| crystal | symmetry | method | result | expt. |
|---|---|---|---|---|
| CaAg$_{2}$V$_{4}$O$_{12}$ | P4/nbm | DFT-HSE06 | computed least direct gap 3.12 eV; computed band gap with spin-orbit coupling 3.09 eV | - |
| Y$_{2}$Pt$_{6}$P | R$\bar{3}$m | DFT-r2SCAN | field gradient Vzz (Y) 2.36 ×10²¹ V/m²; field gradient's asymmetry (Y) 0.00; field gradient Vzz (P) -1.64 ×10²¹ V/m²; field gradient's asymmetry (P) 0.00 | - |
| ScZrRuIr | F$\bar{4}$3m | MACE-MPA-0 (machine-learned potential) | lowest optical phonon at the zone centre (negative if imaginary) 149.2 cm⁻¹ | - |
| Mg$_{3}$PtAl$_{3}$Ge$_{2}$ | P$\bar{6}$2m | DFT-r2SCAN | quadrupole coupling size (Al) 4.82 MHz; highest NQR line (Al) 1.33 MHz | - |
| Li$_{2}$VO$_{2}$(PO$_{4}$) | Pna2$_{1}$ | DFT-r2SCAN | electron mass (along c) 7.1 m_e; electron mass (along b) 7.6 m_e; electron mass (along a) 39 m_e | - |
| Tl$_{3}$BrCl$_{2}$ | Immm | r2SCAN+rVV10 | volume 33.5 Å³/atom | - |
| Zr3CBi | Cmcm | DFT-r2SCAN | mean interband ε2 from 800 to 2500 nm 30 | - |
| Mg$_{2}$HgCdSe$_{4}$ | I$\bar{4}$2m | r2SCAN+rVV10 | net magnetic moment 0.00 μB/atom | - |
| rubidium tetrabromozincate | Pnma | r2SCAN+rVV10 | mean electron effective mass 0.38 m_e | - |
| rock salt potassium iodide | - | r2SCAN+rVV10 | elastic constant (C11) 36.0 GPa; elastic constant (C12) 3.0 GPa; elastic constant (C44) 3.8 GPa | C11 27.1 GPa (cubic, single crystal, 300 K), C12 4.5 GPa (NaCl type, single crystal, 298 K), C44 3.64 GPa (ultrasonic pulse technique) |
| Zr$_{4}$SnB$_{2}$N$_{2}$ | P$\bar{6}$m2 | DFT-r2SCAN | computed band gap 0.00 eV | - |
| RhIr$_{3}$ | I4/mmm | DFT-r2SCAN | bulk modulus 356 GPa | - |